DFT results

Calculations on Hf2Pd (space group I4/mmm) (+0.5% biaxial strain in the (001) plane) with r²SCAN yield a mean atomic volume of 19 Å³/atom. Experimentally, unstrained Hf2Pd (I4/mmm) has a volume of 19.48 Å³/atom (diffraction).
With r2SCAN+rVV10, we obtain for RbCdAs (space group P-6m2) a net magnetic moment μ of 0.0 μ_B/atom.